DFT results

- half-Heusler HfPtPb: PET-OMat-S (machine-learned potential) lowest q = 0 optical phonon frequency ν_opt (minus sign if imaginary) 125.0 cm⁻¹, directionally averaged lattice thermal conductivity κL at 300 K 7.351 W/mK, Tr(κL)/3 at 300 K with zero isotopic mass variance 7.384 W/mK
- wurtzite-derived β-copper gallium oxide: DFT (r2SCAN) calculated bandgap 0.55 eV [expt.: band gap 1.47 eV (powder, diffuse reflectance absorption edge)]
- BaCdSbF [P4/nmm]: HSE06 + SOC relaxation-time-normalized electrical conductivity of the undoped crystal parallel to the a axis at 600 K 0.014 ×10¹⁸ per Ω m s, relaxation-time-normalized electrical conductivity of the undoped crystal parallel to the a axis at 900 K 0.20 ×10¹⁸ per Ω m s, intrinsic electrical conductivity in the c direction divided by the relaxation time at 600 K 0.00043 ×10¹⁸ per Ω m s, intrinsic electrical conductivity in the c direction divided by the relaxation time at 900 K 0.0046 ×10¹⁸ per Ω m s
- BaFe4O7 [P-31c]: r2SCAN+U maximum local moment m_max 3.95 μB, μ_0M_s 0.00 T, energy by which FM order is favored over the best competing order -280.4 meV per magnetic atom
- KNa5P2 [Immm]: r2SCAN+rVV10 mean atomic volume 28.8 Å^3/atom
- PbV6O11 [C2/m]: r2SCAN+U mean atomic volume 10.8 Å^3/atom [expt.: PbV6O11 (P63/mmc): volume 10.66 Å³/atom (diffraction)]
- GaOF [P21/c]: DFT (r2SCAN) principal EFG component Vzz at the Ga site -6.11 ×10²¹ V/m², EFG asymmetry (Ga) 0.44, magnitude of CQ(Ga) 25.3 MHz, highest ν_NQR(Ga) 13.0 MHz, principal EFG component Vzz at the O site -9.27 ×10²¹ V/m², EFG asymmetry (O) 0.49
- PbInGaF6 [P312]: r2SCAN shifted to the HSE06 gap + SOC ordinary index no at 589 nm (E ⊥ c) 1.77, index of refraction for c-polarized light (589 nm) 1.74